Calculated properties

Task: estimate the r²SCAN result for rock-salt ZrN [Fm-3m] (-2.4% uniaxial strain along [001]).
Answer: cell volume per atom 11.9 Å^3/atom
Experiment gives unstrained ZrN (Fm-3m) a volume of 11.99 Å³/atom (diffraction).